Simulation summary

| Crystal | Space group | System | Method | Remark | Result | experimental value |
|---|---|---|---|---|---|---|
| HfSiO₄ (hafnium(IV) silicate) | P2₁/c | - | GGA-PBE | - | mean Si–neighbor distance (6 nearest neighbors) 1.845 Å | - |
| SrIr₂Si₂ | I4/mmm | - | phonons alone in PBEsol, at 300 K | - | electron mean free path λ (300 K) 14.0 nm | - |
| Ac₃Mg₂NbO₉ | P3̄c1 | - | r²SCAN | - | density ρ 8.11 g cm⁻³; formation energy ΔE_cp relative to the most competing phases -23 meV per atom; E_coh per atom 6.47 eV per atom | - |
| Nb2BP | P63/mmc | - | GGA-PBE | - | net spin moment 0.00 μB per atom | - |
| SrMg | Pm3̄m | - | r²SCAN | - | density ρ 2.51 g cm⁻³; formation energy ΔE_cp relative to the most competing phases 37 meV per atom; E_coh per atom 1.80 eV per atom; electronic density of states at the Fermi level N(E_F) 0.89 per eV per atom | - |
| MgTiSe₃ | R3̄ | - | GGA-PBE | - | ΔH_f -1.08 eV per atom | - |
| SrAl₂P₂ | P6₃/mmc | - | HSE | - | ΔH_f -0.83 eV per atom | - |
| CsBi₅S₈ | C2/m | - | a learned potential, harmonic, on a structure that the potential relaxed and DFT didn't | - | lowest Γ-point optical phonon frequency from a machine-learned potential (negative if imaginary) 25 cm^-1; MLIP highest zone-center phonon frequency without the non-analytical correction 294 cm^-1; lowest phonon frequency at cell-doubling wavevectors from a machine-learning potential (negative if imaginary) 7 cm^-1; largest imaginary phonon frequency from a machine-learning potential (given as negative, 0 if none) 0 cm^-1; upper limit of the phonon spectrum predicted by an ML potential 294 cm^-1; ⟨ω_ph⟩ (ML potential) 132 cm^-1 | - |
| Rb₃AuO₂ | P4₂/mnm | - | r2SCAN+rVV10 | - | density ρ 5.47 g cm⁻³; formation energy ΔE_cp relative to the most competing phases 12 meV per atom; E_coh per atom 3.13 eV per atom | - |
| Sr3SnI8 | R-3m | - | r2SCAN, of the electrons alone | - | birefringence 0.188; refr. index 1.993 | - |
| Y₂Zr₅O₁₃ | P1 | - | GGA-PBE | - | density ρ 5.72 g cm⁻³; formation energy ΔE_cp relative to the most competing phases 7 meV per atom; E_coh per atom 7.47 eV per atom | - |
| Pb₂SnZrO₆ | Fm3̄m | - | GGA-PBE | - | lowest optical phonon frequency at Γ (imaginary shown as negative) -160.3 cm^-1 | - |
| Ca2NbN3 | Cmc21 | - | r2SCAN+rVV10 | - | ΔH_f -1.42 eV per atom | - |
| Rh3Cu | P-6m2 | - | GGA-PBE | - | DOS within ~0.2 eV of E_F 1.556 states/eV per atom; ⟨v_F⟩ 2.972 10⁵ m/s | - |
| In₆TeSe₂S₃ | Cm | isolated sheet, 2 layers | r2SCAN+D3(BJ) | doubtful: it includes the strain energy of another functional's geometry | cleavage energy 0.25 J m-2 | - |
| Ba₄CaMn₂MoO₁₂ | R3m | - | r2SCAN+U | - | maximum local magnetic moment 2.54 μ_B; magnetization 0.00 T; E(lowest non-FM order) − E(FM) -13 meV per magnetic atom | - |
| Sn₃SF₄ | R3 | - | r²SCAN | - | atomic volume 20.0 Å^3/atom | - |
| LuSnGe | Cmcm | - | r²SCAN | - | theoretical band gap E_g 0.00 eV | - |
| B2 ScPt | - | - | PET-OMAD-S (machine-learned potential) | without LO-TO splitting | highest Γ-point phonon frequency 165 cm^-1 | - |
| YTa2Os3 | P4mm | - | r²SCAN | - | ΔH_f -0.35 eV per atom | - |
| BeZnH₄ | C222₁ | - | r2SCAN+rVV10 | - | density ρ 2.39 g cm⁻³; formation energy ΔE_cp relative to the most competing phases 50 meV per atom; E_coh per atom 2.49 eV per atom | - |
| NaMoO₂ | R3̄m | - | r2SCAN+rVV10 | - | density ρ 6.04 g cm⁻³; formation energy ΔE_cp relative to the most competing phases 111 meV per atom; E_coh per atom 5.07 eV per atom; electronic density of states at the Fermi level N(E_F) 0.11 per eV per atom | - |
| KTcO(PO4) | C2/c | - | r²SCAN | - | ΔH_f -2.12 eV per atom | - |
| NaYSe2 | R-3m | -2.4% biaxial strain in the (0001) plane | HSE06@PBE | - | theoretical min. direct gap 3.558 eV | - |
| ZrVN | P4/nmm | - | r²SCAN | - | ρ(300 K) 13.6 micro-ohm cm | - |
| Cu2GeSe3 | Pm | - | GGA-PBE | - | ΔH_f -0.18 eV per atom | Cu2GeSe3 (Cc): formation enthalpy -170 kJ/mol, or -0.3 eV per atom (at 298 K, by electromotive force measurements) |
| Tl₃BiS₃ | R3m | - | r2SCAN+rVV10 | - | theoretical direct band gap 1.39 eV | - |
| BaPdSc₂Se₆ | C2/m | - | HSE | - | theoretical direct band gap 0.69 eV | - |
| HgGaO2 | P63/mmc | - | GGA-PBEsol | doubtful | lowest optical phonon frequency at Γ (imaginary shown as negative) -134.9 cm^-1 | - |
| SnClF (stannous chlorofluoride) | Pnma | - | r2SCAN+rVV10 | - | maximum zone-center phonon frequency without the nonanalytic correction 359 cm^-1; position of the strongest Raman peak 224 cm^-1; dS/dΩ of the strongest Raman line with ω > 50 cm⁻¹ 629.6 10⁻⁹ per cm and steradian; total Raman efficiency S_tot for shifts above 50 cm⁻¹ without LO lines 1419.4 10⁻⁹ per cm and steradian; integrated intensity of the strongest Raman peak relative to the total above 50 cm⁻¹ (LO modes excluded) 44 % | - |
| Ra₂HgWO₆ | Fm3̄m | - | DD-r2SCANH with spin-orbit coupling | - | DD-r2SCANH minimum direct gap minus fundamental gap 0.75 eV | - |
| Bi(OH)F2 | Cc | - | r²SCAN | - | ΔH_f -1.89 eV per atom | - |